Calculated properties

| Crystal | Symmetry | Case | Functional | Remark | Calculated VBM–CBM gap [eV] | observed |
|---|---|---|---|---|---|---|
| hcp metallic lithium | - | (0001) surface plane, thickness t = 5.1 Å | LDA | - | 0.00 | bulk Li (phase not stated): band gap 0 eV (a metal, no gap) |
| CsBr2F | P4/mmm | - | DD-r²SCANH with spin-orbit coupling | - | 4.36 | - |
| low cristobalite (silicon(IV) oxide) | - | at 3 gigapascals | HSE06@PBE | - | 7.70 | SiO2 (quartz, P3121) at ambient pressure: band gap 9.0 eV (approximate) |
| pyrite-type manganese ditelluride | - | - | HSE06 | - | 0.46 | - |
| BaSb2O6 | P-31m | - | HSE06@PBE | - | 4.72 | - |
| HfZrN2 | P4/nmm | +2% biaxial strain in the (001) plane | optB88-vdW | - | 0.00 | - |
| Ta3Rb4SbO12 | C2 | - | G0W0 with spin-orbit coupling | - | 5.85 | - |
| ScLi3O3 | Pm-3m | - | HSE06 | - | 3.50 | - |
| w-BN | P63mc | - | HSE06 | - | 6.53 | BN (hexagonal, P63/mmc): band gap 6.4 eV (approximate) |
| alpha-Sr2VO4 | I4/mmm | - | r²SCAN+rVV10 | - | 0.00 | Sr2VO4 (I4/mmm): band gap 0.2 eV (film, optical conductivity) |
| Bi4Ac5KS2 | P-3m1 | - | HSE06 | - | 0.29 | - |
| HfZrS4 | P-4m2 | - | PBEsol | - | 0.67 | - |
| La2NSeF | I-4m2 | - | r2SCAN | - | 2.13 | - |
| LiZnP (lithium zinc phosphide) | R3m | - | r2SCAN | - | 1.63 | LiZnP (F-43m): band gap 2.12 eV (95 K) |
| Pb2NaSbTe4 | C2/m | - | HSE06 | - | 0.95 | - |
| Be (beryllium) | P6_3/mmc | at 5 gigapascals | PBEsol | - | 0.00 | Be (P63/mmc) at ambient pressure: band gap 0 eV (a metal, no gap) |
| ordered BiSbSe1.5Te1.5 | Cm | - | HSE06 | doubtful: the step to a band edge, which was taken from another method's bands, may not hold here | 0.00 | - |
| In2MgSiP4 | Pc | - | HSE06 | - | 2.02 | - |
| KCsAs3 | Fmmm | - | HSE06 | - | 0.78 | - |
| SnSr2 | Fm-3m | start: r²SCAN | GW (G0W0 from r²SCAN) | - | 1.18 | - |
| V2Cs5As4 | I222 | - | HSE06 | - | 0.77 | - |
| Cs2MgRuC6N6 | Fm-3m | - | r²SCAN+rVV10 | - | 4.80 | - |
| WCr2O6 | P-31m | - | HSE06 | - | 2.91 | - |
| TiTa2Al | P4/mmm | - | AM05 | - | 0.00 | - |
| Ba2SO | P4/mmm | - | HSE06@PBE | - | 2.94 | - |
| Au4O3S3 | C2 | - | LDA | - | 0.24 | - |
| Al3Cu4 | R-3m | (11-20) surface plane, thickness t = 4.0 Å | r2SCAN | - | 0.00 | bulk Al3Cu4 (monoclinic): band gap 0 eV (metallic, no gap) |
| FeKCl3 | Pnma | - | r²SCAN+U+rVV10 | - | 3.35 | - |
| hexagonal close-packed zirconium | - | - | PBEsol | - | 0.00 | band gap 0 eV (a metal, no gap) |
| wurtzite tin monocarbide | P6_3mc | (11-20) surface plane, film thickness: 8.9 Å, termination: H | HSE06@PBE | - | 3.04 | - |
| rock-salt LiCl | Fm-3m | - | GW (G0W0 from PBE) | - | 9.26 | band gap 9.4 eV |
| BiGaNi6 | Pmm2 | - | PBEsol | - | 0.00 | - |